Within r2SCAN, Er2SiO4Se (space group Pbcm, No. 57) is found to have an isochoric heat capacity (50 K) of 33.6 J/(mol K), an isochoric heat capacity (100 K) of 75.2 J/(mol K), an isochoric heat capacity (200 K) of 124.0 J/(mol K), an isochoric heat capacity (298 K) of 150.4 J/(mol K), an isochoric heat capacity (600 K) of 182.4 J/(mol K) and an isochoric heat capacity (1000 K) of 192.8 J/(mol K).

Within PBEsol+DMFT, TiTe3 (space group P4/mmm, No. 123) is found to have an electronic heat capacity coefficient γ of 83.12 mJ/(mol K²).

LiPtIn2 (space group Fm-3m, No. 225) was studied in PBEsol, where its lowest optical phonon at the zone centre (negative if imaginary) equals 113.0 cm⁻¹, its mean linear thermal expansion coefficient at 300 K equals 16.20 10⁻⁶/K, its mean Grüneisen parameter at 300 K equals 2.124, its heat capacity at constant pressure at 300 K equals 97.48 J/(mol K) and its entropy at 298.15 K equals 154.08 J/(mol K).

IrPt2NiAl4 (space group Fmm2) was studied in PBEsol+DMFT, where its electronic heat capacity coefficient γ equals 5.496 mJ/(mol K²).

Hf4RuAlC2 (space group P-6m2, No. 187) was studied in PBEsol+DMFT, where its electronic heat capacity coefficient γ equals 10.200 mJ/(mol K²).

ScFeC2 (space group Amm2) (-0.8% biaxial strain in the (001) plane) was studied in PBEsol+DMFT, where its electronic heat capacity coefficient γ equals 13.144 mJ/(mol K²).

Within r2SCAN, CaAu2Bi (space group Amm2, No. 38) is found to have an energy above hull of 114 meV/atom, a cohesive energy of 3.31 eV/atom, a states at Fermi level of 0.43 per eV per atom, an unenhanced Sommerfeld coefficient of 4.04 mJ/(mol K²), a density of 10.91 g/cm³ and a formation energy with spin-orbit coupling of -0.484 eV/atom.

Within PBEsol+DMFT, In4Co4BiSb3 (space group P-43m) (+2% uniaxial strain along [110]) is found to have an electronic heat capacity coefficient γ of 15.94 mJ/(mol K²).

Nb2AuIn (space group I4/mmm) was studied in r2SCAN, where its energy above hull equals 17 meV/atom, its cohesive energy equals 4.85 eV/atom, its states at Fermi level equals 0.67 per eV per atom, its unenhanced Sommerfeld coefficient equals 6.36 mJ/(mol K²), its density equals 11.34 g/cm³ and its formation energy with spin-orbit coupling equals -0.200 eV/atom.

Within PBEsol+DMFT, TiRh4Zn2Ge (space group P4/mmm, No. 123) (-2% biaxial strain in the (001) plane) is found to have an electronic heat capacity coefficient γ of 4.632 mJ/(mol K²).

Within r2SCAN, La3Cu3Zn8 (space group Immm) is found to have an energy above hull of 57 meV/atom, a cohesive energy of 2.80 eV/atom, a states at Fermi level of 0.54 per eV per atom, an unenhanced Sommerfeld coefficient of 17.6 mJ/(mol K²) and a density of 7.23 g/cm³.

Within r2SCAN, SmOs4B4 (space group P42/n, No. 86) (remark: 4f levels left out) is found to have an energy above hull of 0.0 meV/atom, a states at Fermi level of 0.73 per eV per atom, an unenhanced Sommerfeld coefficient of 15.57 mJ/(mol K²), a density of 13.9 g/cm³ and a formation energy with spin-orbit coupling of -0.429 eV/atom.

Within r²SCAN+rVV10, La4SbPSe2 (space group P2/m) is found to have an energy above hull of 32 meV/atom, a cohesive energy of 5.57 eV/atom, a states at Fermi level of 0.41 per eV per atom, an unenhanced Sommerfeld coefficient of 7.76 mJ/(mol K²), a density of 6.06 g/cm³ and a formation energy with spin-orbit coupling of -1.992 eV/atom.

Within r2SCAN, ordered BaPd2Sn1.5Ge0.5 (space group P-4m2, No. 115) is found to have an energy above hull of 34 meV/atom, a cohesive energy of 4.12 eV/atom, a states at Fermi level of 0.54 per eV per atom, an unenhanced Sommerfeld coefficient of 6.35 mJ/(mol K²), a density of 7.88 g/cm³ and a formation energy with spin-orbit coupling of -0.706 eV/atom.

Within r2SCAN, NbCoSi (space group Pnma, No. 62) is found to have an energy above hull of 0.0 meV/atom, a cohesive energy of 5.97 eV/atom, a states at Fermi level of 0.25 per eV per atom, an unenhanced Sommerfeld coefficient of 1.77 mJ/(mol K²) and a density of 7.55 g/cm³.

Mg2BiS (space group R-3m) was studied in r2SCAN, where its energy above hull equals 108 meV/atom, its cohesive energy equals 3.03 eV/atom, its states at Fermi level equals 0.22 per eV per atom, its unenhanced Sommerfeld coefficient equals 2.04 mJ/(mol K²), its density equals 5.42 g/cm³ and its formation energy with spin-orbit coupling equals -0.856 eV/atom.

Within PBEsol+DMFT, CoPt2Cu2Al (space group Fmm2, No. 42) is found to have an electronic heat capacity coefficient γ of 29.406 mJ/(mol K²).

B2 LaMg (space group Pm-3m) was studied in r²SCAN with the coupling to phonons, where its Sommerfeld coefficient γ in r2SCAN equals 8.69 mJ/(mol K²). In the lab, LaMg (Pm-3m) shows a Sommerfeld coefficient of 6.8 mJ/(mol K²) (specific heat).

Sr3Ni2O6 (space group R-3c) was studied in r²SCAN+U, where its vibrational entropy (50 K) equals 12 J/(mol K), its vibrational entropy (100 K) equals 55 J/(mol K), its vibrational entropy (200 K) equals 152 J/(mol K), its vibrational entropy (298 K) equals 233 J/(mol K), its vibrational entropy (600 K) equals 404 J/(mol K) and its vibrational entropy (1000 K) equals 539 J/(mol K).

RbY(SeO3)2 (space group Pnma, No. 62) was studied in r2SCAN, where its isochoric heat capacity (50 K) equals 58 J/(mol K), its isochoric heat capacity (100 K) equals 110 J/(mol K), its isochoric heat capacity (200 K) equals 166 J/(mol K), its isochoric heat capacity (298 K) equals 196 J/(mol K), its isochoric heat capacity (600 K) equals 231 J/(mol K) and its isochoric heat capacity (1000 K) equals 242 J/(mol K).

Within r2SCAN, Y4AlTe (space group Pnma, No. 62) is found to have an energy above hull of 79 meV/atom, a cohesive energy of 4.37 eV/atom, a states at Fermi level of 0.70 per eV per atom, an unenhanced Sommerfeld coefficient of 9.84 mJ/(mol K²), a density of 4.83 g/cm³ and a formation energy with spin-orbit coupling of -0.639 eV/atom.

Within r2SCAN, Na5AmO6 (space group C2/m, No. 12) is found to have a vibrational entropy (50 K) of 18 J/(mol K), a vibrational entropy (100 K) of 65 J/(mol K), a vibrational entropy (200 K) of 174 J/(mol K), a vibrational entropy (298 K) of 265 J/(mol K), a vibrational entropy (600 K) of 452 J/(mol K) and a vibrational entropy (1000 K) of 601 J/(mol K).

Within r2SCAN, Fe2Co3 (space group I4/mmm) is found to have an energy above hull of 0.0 meV/atom, a cohesive energy of 4.88 eV/atom, a states at Fermi level of 0.42 per eV per atom, an unenhanced Sommerfeld coefficient of 5.00 mJ/(mol K²) and a density of 8.48 g/cm³.

Within r2SCAN, Ti2Nb6Rh (space group C2/m, No. 12) is found to have an energy above hull of 73 meV/atom, a cohesive energy of 6.08 eV/atom, a states at Fermi level of 1.17 per eV per atom, an unenhanced Sommerfeld coefficient of 24.75 mJ/(mol K²) and a density of 8.13 g/cm³.

Within r²SCAN, harmonic, CsBaSr2Mg7Al9N16 (space group P1, No. 1) is found to have a ratio of the lowest phonon gap's upper edge to its lower (1 if there is no gap) by r2SCAN of 1, a zero-point energy by r2SCAN of 76.9 meV per atom and a vibrational entropy at 298 K by r2SCAN of 580 J/(mol K).

Within r2SCAN, Ni2Pd3Pt3 (space group Immm) is found to have an energy above hull of 22 meV/atom, a cohesive energy of 4.90 eV/atom, a states at Fermi level of 0.77 per eV per atom, an unenhanced Sommerfeld coefficient of 14.56 mJ/(mol K²), a density of 15.08 g/cm³ and a formation energy with spin-orbit coupling of -0.070 eV/atom.

Within r2SCAN, Nd2Co15Ga2 (space group R-3m, No. 166) is found to have an energy above hull of 105 meV/atom, a states at Fermi level of 0.65 per eV per atom, an unenhanced Sommerfeld coefficient of 29.3 mJ/(mol K²), a density of 8.68 g/cm³ and a net moment without 4f moments of 23.85 μB per formula unit.

V5S8 (space group C2/m, No. 12) was studied in PBEsol+DMFT, where its electronic heat capacity coefficient γ equals 67.41 mJ/(mol K²).

MgTi2Pt3 (space group Cmmm, No. 65) was studied in r2SCAN, where its energy above hull equals 32 meV/atom, its cohesive energy equals 5.64 eV/atom, its states at Fermi level equals 0.54 per eV per atom, its unenhanced Sommerfeld coefficient equals 7.56 mJ/(mol K²), its density equals 12.65 g/cm³ and its formation energy with spin-orbit coupling equals -0.933 eV/atom.

Within harmonic phonons (r²SCAN+U, with PBEsol+U's Born charges), tetragonal Sr2NiMoO6 is found to have a ratio of the lowest phonon gap's upper edge to its lower (1 if there is no gap) by r2SCAN+U of 1.07, a zero-point energy by r2SCAN+U of 59.9 meV per atom, a vibrational entropy at 298 K by r2SCAN+U of 224 J/(mol K) and a harmonic heat capacity at 298 K by r2SCAN+U of 199 J/(mol K). Experimentally, it has a standard entropy of 231.3 J/(mol K) (298.15 K, relaxation and adiabatic calorimetry) and a heat capacity of 202.3 J/(mol K) (298.15 K, adiabatic calorimetry).

Within r²SCAN+rVV10, Y6Te2S (space group C2/m) is found to have an energy above hull of 15 meV/atom, a cohesive energy of 5.02 eV/atom, a states at Fermi level of 0.75 per eV per atom, an unenhanced Sommerfeld coefficient of 15.93 mJ/(mol K²), a density of 5.57 g/cm³ and a formation energy with spin-orbit coupling of -1.221 eV/atom.

KAgRhF6 (space group P312, No. 149) was studied in r2SCAN, where its energy above hull equals 30 meV/atom, its cohesive energy equals 3.57 eV/atom, its states at Fermi level equals 0.30 per eV per atom, its unenhanced Sommerfeld coefficient equals 6.30 mJ/(mol K²) and its density equals 3.88 g/cm³.